DFT results

In the lab, AlAs (F-43m) shows a formation enthalpy of -116.3 kJ/mol, or -0.6027 eV/atom (cubic, 298 K). We ran HSE06 on zinc-blende AlAs (F-43m, #216) and found that its formation energy from the elements is -0.61 eV/atom.
We ran r²SCAN+rVV10 on Sr5GeSb2 (Pnma, #62) and found that its V/N is 35.5 Å³ per atom.
When AgCo2Al3 (P4/mmm, #123) is calculated with r²SCAN, the mass per unit volume is 6.589 g/cm3, the nearest-neighbor distance averaged over all atoms is 2.499 Å, the lattice parameter a is 2.811 Å, the cell length c is 9.782 Å and the mean bond length between the Ag site and its 8 nearest neighbours is 2.829 Å.
We ran r²SCAN on the (1 1 0) surface plane of Hf3SnO8 (P-1, #2) and found that its E_surf is 1.32 J m-2.
When the AlN (11-20) (P6_3mc)/HfO2 (010) (Pbca) interface is calculated with r²SCAN+rVV10, the work of separation (WoS) is 4.75 J m-2, the minimum atom–atom distance between film and substrate is 1.76 Å and the interface dipole potential is -0.910 eV.
We ran r²SCAN on Y3CSb (Cmmm) and found that its Y–C nearest-neighbor distance is 2.42 Å and its Y–Sb nearest-neighbor distance is 3.34 Å.
When HfAgAu4 (C2/m) is calculated with r²SCAN, the average atomic basin volume of hafnium from Bader analysis is 13.0 Å3, the average atomic basin volume of silver from Bader analysis is 15.6 Å3 and the average atomic basin volume of gold from Bader analysis is 19.9 Å3.
When a Se vacancy in BaSrZn2O2Se2 (P3m1, #156) (site 1a at 0 0 0.7) is calculated with r²SCAN with HSE06 band edges, the no. of unpaired electrons for defect charge +2 is 0.00, the no. of unpaired electrons for defect charge 0 is 0.00 and the no. of unpaired electrons for defect charge -1 is 1.
When RbAuH2I4 (I222, #23) is calculated with r²SCAN (remark: without LO-TO splitting), the highest-frequency Γ mode without LO–TO splitting is 646 cm^-1.
We ran r²SCAN on CdHg2Zn3Se6 (Pmm2, #25) (remark: without LO-TO splitting) and found that its highest-frequency Γ mode without LO–TO splitting is 223 cm^-1.
Experiment gives ScAl3 (L12 ordered cubic, Pm-3m) a formation enthalpy of -174 kJ/mol (300 K). When D022-ScAl3 (I4/mmm) is calculated with r²SCAN, the formation energy from the elements is -0.38 eV/atom.
When AlOsO4 (I4_1md, #109) is calculated with r²SCAN, the maximum integrated spin magnetization within an atomic sphere is 1.20 μ_B, the average spin splitting in the highest 1 eV of occupied states is 0.206 eV, the mean spin splitting ⟨ΔE_s⟩ of the empty bands (lowest 1 eV) is 0.12 eV and the stabilization energy of the best altermagnetic state over the best competing magnetic state is 36 meV per magnetic atom.
When LiSrBi (Pnma, #62) is calculated with HSE06, the calculated band gap E_g is 1.05 eV.
When SiPdGe (P-62m) is calculated with HSE06, the mean density of states in a window of roughly ±0.2 eV centred on E_F is 0.408 states/eV per atom.
When elpasolite Cs2KAlF6 is calculated with r²SCAN shifted to the HSE06 gap, the direct absorption edge (α = 10 μm⁻¹) is 10.11 eV, the direct contribution to the absorption coefficient at 589 nm is 0.00 per μm and the ideal solar cell efficiency η (thickness L = 0.5 μm, direct absorption) is 0.0 %.
When Cs2LiUCl6 (Fm-3m) is calculated with HSE06, the calculated lowest direct bandgap is 3.18 eV.